The first ionization potential of N is 1402 kJ/mol. The first ionization potential of O is 1314 kJ/mol. The measured first ionization potential of F is 1681 kJ/mol. The element Ne has a first ionization potential of 2081 kJ/mol. In the gas phase, Na has a first ionization potential of 496 kJ/mol as a free atom. The measured first ionization potential of Mg is 738 kJ/mol.